DFT results

Calculations on monoclinic Be2Ge2As3P in C2 with r²SCAN yield a B/G of 1.31, a longitudinal wave velocity of 5.98 km/s, a shear sound velocity of 3.68 km/s, a vm of 4.06 km/s, a Debye temp. of 451 K and a κL,min of 1.0 W/m·K. With r²SCAN, we obtain for tetragonal MoMn2GaN in P4/mmm (remark: metallic, and in good metals electrons carry most of the heat) a B/G of 1.92, a longitudinal wave velocity of 6.00 km/s, a shear sound velocity of 3.33 km/s, a vm of 3.71 km/s, a Debye temp. of 474 K and a κL,min of 1.3 W/m·K. Calculations on Ba2IrPtIn4 in Amm2 with r²SCAN (remark: metallic, and in good metals electrons carry most of the heat) yield a B/G of 1.92, a longitudinal wave velocity of 3.15 km/s, a shear sound velocity of 1.75 km/s, a vm of 1.95 km/s, a Debye temp. of 194 K and a κL,min of 0.41 W/m·K. With r2SCAN+rVV10, we obtain for monoclinic AuAlTe2 in Cc a B/G of 1.60, a longitudinal wave velocity of 2.32 km/s, a shear sound velocity of 1.35 km/s, a vm of 1.50 km/s, a Debye temp. of 144 K and a κL,min of 0.29 W/m·K. Calculations on bixbyite La2O3 with r²SCAN yield a B/G of 2.79, a longitudinal wave velocity of 5.46 km/s, a shear sound velocity of 2.69 km/s, a vm of 3.02 km/s, a Debye temp. of 341 K and a κL,min of 0.87 W/m·K. In experiments on La2O3 (P-3m1), the Debye temperature is 433 K. With r2SCAN+rVV10, we obtain for trigonal ordered MoTe1.5Se0.5 in P3m1 a B/G of 1.36, a longitudinal wave velocity of 3.35 km/s, a shear sound velocity of 2.04 km/s, a vm of 2.26 km/s, a Debye temp. of 232 K and a κL,min of 0.49 W/m·K. Calculations on cubic RuRhIn2 in Fm-3m with r²SCAN (remark: metallic, and in good metals electrons carry most of the heat) yield a B/G of 2.05, a longitudinal wave velocity of 5.18 km/s, a shear sound velocity of 2.81 km/s, a vm of 3.14 km/s, a Debye temp. of 368 K and a κL,min of 0.93 W/m·K. With r²SCAN, we obtain for monoclinic MgGa6Al5 in C2/m (remark: metallic, and in good metals electrons carry most of the heat) a B/G of 4.70, a longitudinal wave velocity of 4.31 km/s, a shear sound velocity of 1.76 km/s, a vm of 1.99 km/s, a Debye temp. of 230 K and a κL,min of 0.66 W/m·K. With r2SCAN+rVV10, we obtain for hexagonal LiBaP in P6_3/mmc a B/G of 1.35, a longitudinal wave velocity of 4.74 km/s, a shear sound velocity of 2.90 km/s, a vm of 3.20 km/s, a Debye temp. of 324 K and a κL,min of 0.68 W/m·K. Calculations on MgAl2O4 in Cmcm with r²SCAN yield a B/G of 1.62, a longitudinal wave velocity of 10.0 km/s, a shear sound velocity of 5.82 km/s, a vm of 6.46 km/s, a Debye temp. of 942 K and a κL,min of 2.9 W/m·K. In experiments on MgAl2O4 (Fd-3m), the longitudinal speed of sound is 10 km/s (298 K) and the Debye temperature is 862 K (300 K, from elastic constants). In experiments on MgAl2O4 (spinel, Fd-3m), the transverse speed of sound is 5.65 km/s. With r²SCAN, we obtain for Ca2InRhO6 in P21/c a B/G of 2.30, a longitudinal wave velocity of 6.79 km/s, a shear sound velocity of 3.56 km/s, a vm of 3.98 km/s, a Debye temp. of 516 K and a κL,min of 1.5 W/m·K. Calculations on orthorhombic Sc3Mg2Zr2 in Cmmm with r²SCAN (remark: metallic, and in good metals electrons carry most of the heat) yield a B/G of 1.88, a longitudinal wave velocity of 5.22 km/s, a shear sound velocity of 2.92 km/s, a vm of 3.25 km/s, a Debye temp. of 336 K and a κL,min of 0.74 W/m·K. With r²SCAN, we obtain for Ag2MgSnS4 in I-4 a B/G of 3.84, a longitudinal wave velocity of 4.25 km/s, a shear sound velocity of 1.87 km/s, a vm of 2.11 km/s, a Debye temp. of 218 K and a κL,min of 0.54 W/m·K. Calculations on V2FeRh3 in Cmmm with r²SCAN (remark: metallic, and in good metals electrons carry most of the heat) yield a B/G of 1.95, a longitudinal wave velocity of 6.17 km/s, a shear sound velocity of 3.41 km/s, a vm of 3.80 km/s, a Debye temp. of 476 K and a κL,min of 1.3 W/m·K. With r2SCAN+rVV10, we obtain for orthorhombic Ba2MgS3 in Pnma a B/G of 1.75, a longitudinal wave velocity of 4.59 km/s, a shear sound velocity of 2.61 km/s, a vm of 2.90 km/s, a Debye temp. of 287 K and a κL,min of 0.60 W/m·K. With r²SCAN, we obtain for Bi6ZnO7(PO4)2 in C2 a B/G of 2.23, a longitudinal wave velocity of 3.43 km/s, a shear sound velocity of 1.82 km/s, a vm of 2.03 km/s, a Debye temp. of 249 K and a κL,min of 0.67 W/m·K. Calculations on tetragonal MgHg2Cd2Se5 in I-4m2 with r2SCAN+rVV10 yield a B/G of 3.75, a longitudinal wave velocity of 3.41 km/s, a shear sound velocity of 1.51 km/s, a vm of 1.71 km/s, a Debye temp. of 167 K and a κL,min of 0.39 W/m·K. With r²SCAN, we obtain for tetragonal La2ZnGa10 in I4/mmm (remark: metallic, and in good metals electrons carry most of the heat) a B/G of 2.79, a longitudinal wave velocity of 4.01 km/s, a shear sound velocity of 1.97 km/s, a vm of 2.22 km/s, a Debye temp. of 244 K and a κL,min of 0.60 W/m·K. With r²SCAN, we obtain for cubic Am in Fm-3m (remark: metallic, and in good metals electrons carry most of the heat) a B/G of 1.61, a longitudinal wave velocity of 1.89 km/s, a shear sound velocity of 1.10 km/s, a vm of 1.23 km/s, a Debye temp. of 113 K and a κL,min of 0.22 W/m·K. When Am (P63/mmc) is measured, the Debye temperature is 121 K (compiled low-temperature limit). Calculations on monoclinic KEu(SO4)2·H2O in P2_1/c with r²SCAN yield a B/G of 1.91, a longitudinal wave velocity of 3.86 km/s, a shear sound velocity of 2.14 km/s, a vm of 2.39 km/s, a Debye temp. of 305 K and a κL,min of 0.83 W/m·K. Calculations on cubic SrRuO3 in Pm-3m with r²SCAN (remark: metallic, and in good metals electrons carry most of the heat) yield a B/G of 1.93, a longitudinal wave velocity of 6.95 km/s, a shear sound velocity of 3.85 km/s, a vm of 4.29 km/s, a Debye temp. of 554 K and a κL,min of 1.5 W/m·K. Measurements on SrRuO3 (Pnma) find a longitudinal speed of sound of 6.312 km/s (polycrystal, 295 K, experimental column of Table IV), a transverse speed of sound of 3.08 km/s (at 97% of the theoretical density, at room temperature, by ultrasonic pulse-echo, on a sintered polycrystal) and a Debye temperature of 448 K (polycrystal, from elastic constants, speeds of sound). With r2SCAN+rVV10, we obtain for triclinic NiIn2Te4 in P1 a B/G of 2.16, a longitudinal wave velocity of 2.92 km/s, a shear sound velocity of 1.56 km/s, a vm of 1.74 km/s, a Debye temp. of 164 K and a κL,min of 0.33 W/m·K. Calculations on triclinic BaSrSi4O4N4 in P1 with r²SCAN yield a B/G of 1.93, a longitudinal wave velocity of 6.51 km/s, a shear sound velocity of 3.60 km/s, a vm of 4.01 km/s, a Debye temp. of 503 K and a κL,min of 1.4 W/m·K. Calculations on trigonal SrAl2Ge2O8 in P-3 with r²SCAN yield a B/G of 2.44, a longitudinal wave velocity of 6.24 km/s, a shear sound velocity of 3.21 km/s, a vm of 3.59 km/s, a Debye temp. of 438 K and a κL,min of 1.2 W/m·K.